Calculated properties

r2SCAN run on ordered BaCu2Sn0.5Ge1.5 (P-4m2) finished: reflectance (450 nm) = 35 %, reflectance (550 nm) = 43 %, reflectance (633 nm) = 53 %, reflectance (650 nm) = 54 %
r2SCAN+rVV10 with dielectric-dependent hybrid r2SCAN band edges run on cubic InAs(110) covered by cubic CdSe(110) finished: valence offset (film less substrate) = -1.01 eV
r2SCAN+rVV10 run on filled skutterudite BaIr4As12 finished: energy of formation = -0.5 eV/atom
r2SCAN+SOC run on IrPd2Sn4 (R-3m), (11-20) surface, 10.5 Å film finished: work function = 4.6 eV
r2SCAN run on Ti2NbP (Cmcm) finished: mean interband ε2 from 800 to 2500 nm = 48
r2SCAN run on β′-MoO3 finished: energy above hull = 0.0 meV/atom, cohesive energy = 5.61 eV/atom, density = 4.46 g/cm³; vs measured: MoO3 (orthorhombic, Pnma): density 4.692 g/cm³; MoO3 (rhombic, Pnma): cohesive energy 5.5367 eV per atom (0 K)
HSE06 run on MoAlOCl4 (C2/m) finished: calculated band gap = 0.0 eV
rVV10 run on Sc4Se3SCl4 (Fmm2), biaxial ε∥ = -2%, (001) plane finished: lowest optical phonon at the zone centre (negative if imaginary) = 78.17 cm⁻¹
r2SCAN run on PbAl2Sb2O7 (R32) finished: mean Bader charge (Pb) = 1.54 e, mean Bader charge (Al) = 2.56 e, mean Bader charge (Sb) = 1.87 e, mean Bader charge (O) = -1.49 e
r2SCAN+rVV10 run on monoclinic Cu2SiS3(010)/SiO2(100) (I-42d) stack finished: shortest distance across = 1.62 Å
r2SCAN run on ordered Ba0.125Ca0.875 (Fm-3m) finished: nearest neighbours (Ba–Ca) = 4.02 Å, nearest neighbours (Ca–Ca) = 4.02 Å
OFR2 run on C6H9N3S2 (P21), +3% biaxial strain in the (001) plane finished: mean electron mass = 2.29 m_e
r2SCAN run on ordered HgGe0.5Si0.5P2 (I-4), temperature: 600 K finished: frequency below which heat is carried (50%) = 28 cm-1, frequency below which heat is carried (90%) = 136 cm-1
r2SCAN run on Mn3Ni5 (Cmmm) finished: states at the Fermi level per eV per atom of its element (Mn 3d) = 0.24, states at the Fermi level per eV per atom of its element (Ni 3d) = 0.72
r2SCAN+U run on AgNi2RuO6 (R3) finished: bulk modulus = 171 GPa
r2SCAN+rVV10 run on ordered Mg0.5Zn0.5F2 (C2/m) finished: layer electron affinity = 3.08 eV, layer thickness between outermost nuclei = 1.92 Å, layer strain when freed = -0.2 %, layer spacing in the crystal = 4.26 Å, shortest contact between layers = 2.93 Å
r2SCAN+U run on Na6VF8 (Fm-3m) finished: mean Bader charge (Na) = 0.90 e, mean Bader charge (V) = 1.57 e, mean Bader charge (F) = -0.87 e
HSE06 run on Na2PmYTe4 (P2/m) (remark: 4f levels left out) finished: calculated band gap = 1.8 eV
r2SCAN run on L10 CoPt (P4/mmm) finished: volume = 13 Å³/atom; vs measured: volume 13.34 Å³/atom (diffraction)
r2SCAN shifted to the HSE06 gap run on Li5AlS4 (Pmmn) finished: onset of direct absorption at 1 per μm = 5.04 eV, calculated onset above band gap = 0.34 eV, onset of direct absorption at 10 per μm = 5.54 eV, direct absorption at 589 nm = 0.00 per μm, efficiency of an ideal solar cell 0.5 μm thick by direct absorption = 0.0 %
r2SCAN run on Ti2Ta2Mo (C2/m) finished: permittivity at 633 nm (ε1) = -2.8, permittivity at 633 nm (ε2) = 19
r2SCAN+rVV10 run on PSe (P2_1/c) finished: bulk modulus = 14 GPa
r2SCAN+rVV10 run on Gd2SiAt2 (P-3m1) finished: nearest neighbours (Gd–Si) = 2.92 Å, nearest neighbours (Gd–At) = 3.26 Å
MS-B86bl run on Mg2ZrTiO6 (R3), 1 + 1 superlattice (remark: doubtful) finished: hole mass (harmonic mean over directions) = 3.037 m_e